[HSE] rhombohedral Br6 Mn1 Sr2 (space group No. 148), keeping the Ca2MnBr6 lattice: magnetization M = 0.56 Bohr magnetons per atom
[HSE] cubic F6 Na1 Rb2 Zn1 (space group No. 225) (remark: without LO-TO splitting): maximum zone-center phonon frequency (no LO-TO splitting) = 458 cm⁻¹
[r²SCAN] monoclinic La2 Ni1 O6 Ru1 (space group No. 14), (001)-oriented surface, terminated by La2O2 over 2 O, from the bulk band edges: valence band maximum below the vacuum level = 2.30 eV
[r²SCAN] TaNi14Sn (space group P4/mmm), 119Sn Mössbauer spectrum: isomer shift at Sn nuclei (CaSnO3 or SnO2 standard) = 1.21 mm/s, Mössbauer quadrupole splitting of tin = -0.09 mm/s, electric field gradient Vzz at Sn = 1.04 ×10²¹ V/m², asymmetry parameter η of the Sn EFG tensor = 0.00
[r²SCAN+rVV10] Na4Bi3VSe8 (space group R-3m): electric field gradient Vzz at Bi = 5.96 ×10²¹ V/m², asymmetry parameter η of the Bi EFG tensor = 0.37, modulus of the bismuth nuclear quadrupole coupling e²Qq/h = 60.8 MHz, highest Bi NQR frequency = 10.0 MHz, electric field gradient Vzz at V = 1.11 ×10²¹ V/m², asymmetry parameter η of the V EFG tensor = 0.75
[r²SCAN+rVV10] I-42d CdSnP2(110) on Pn-3m Cu2O(110): minimum interfacial distance = 2.19 Å
[r²SCAN] tetragonal Al1 Np1 O6 Rh1 (space group No. 102): magnetization M = 0.00 Bohr magnetons per atom
[r²SCAN] Hf6NiRh5 (space group Immm): average volume per atom = 17.0 Å³ per atom
[r²SCAN] tetragonal Ta1 Ti1 (space group No. 129), (001)-oriented surface, 6.4 Å thick: DOS within ~0.2 eV of EF = 1.066 states/eV per atom
[HSE] alpha-MgAgSb: theoretical energy gap = 0.30 eV [experiment: band gap = 0.16 eV (estimate from experiment)]
[DD-r²SCANH with spin-orbit coupling] monoclinic As1 Ge1 P1 Zn1 (space group No. 9): Eg^dir − Eg (DD-r2SCANH) = 0.08 eV
[WC] cubic Ca1 F6 Pd1 (space group No. 225): average volume per atom = 17.6 Å³ per atom [experiment: Ca1 F6 Pd1 (R-3): volume = 14.18 Å³/atom (diffraction)]